{"formula": "RbTlO2", "sg": "R-3m", "xc": "HSE06", "remark": "without LO-TO splitting", "top optical phonon [cm-1]": 440}
{"formula": "Sr4Fe3MoO12", "sg": "P4/mmm", "xc": "r²SCAN+U", "largest atomic moment [μB]": 3.98, "magnetisation [T]": 0.19, "lead of parallel spins over the best other order [meV per magnetic atom]": -43}
{"formula": "cobalt(III) oxyhydroxide (CoO(OH))", "sg": "P3m1", "case": "ISPIN = 1", "xc": "r²SCAN+rVV10", "volume [Å³/atom]": 7.6, "observed": "CoO(OH) (P63/mmc): volume = 7.77 Å³/atom (diffraction)"}
{"formula": "SrPd2Zn", "sg": "R-3m", "xc": "r2SCAN", "density [g/cm³]": 7.90, "cohesive energy [eV/atom]": 3.53, "states at Fermi level [per eV per atom]": 0.30}
{"formula": "dicobalt phosphide (Co2P)", "sg": "Fm-3m", "xc": "r2SCAN", "bulk modulus [GPa]": 244}
{"formula": "MnHfBr6", "sg": "P-31c", "xc": "PBEsol+DMFT at 600 K", "magnetic ions' share of the states at the poorer edge of that gap [%]": 0.0}
{"formula": "CaAlSiH", "sg": "P3m1", "case": "(0001)-plane biaxial strain: -3%", "xc": "LDA", "hole mass (harmonic mean over directions) [m_e]": 0.285}
{"formula": "TiNbC", "sg": "P3m1", "xc": "r²SCAN+SOC", "volume [Å³/atom]": 13.5}
{"formula": "fluorite-type copper dialuminide", "sg": "Fm-3m", "xc": "EAM (force field)", "lowest optical phonon at the zone centre (negative if imaginary) [cm⁻¹]": 223.2}
{"formula": "NaRh6Ge4", "sg": "P-6m2", "xc": "r2SCAN", "density [g/cm³]": 9.21, "energy above competing phases [meV/atom]": -21, "cohesive energy [eV/atom]": 5.00, "states at Fermi level [per eV per atom]": 0.52}
{"formula": "In5P4As", "sg": "Cm", "case": "neutral P vacancy (site 4 of 4), 30-atom cell", "xc": "PBE", "remark": "doubtful", "net spin moment of the cell [μB]": 0.103, "largest spin moment on one atom [μB]": 0.008}
{"formula": "Al3PAs2", "sg": "I-4m2", "xc": "PET-OMAD-S (machine-learned potential)", "remark": "without LO-TO splitting", "top optical phonon [cm-1]": 419}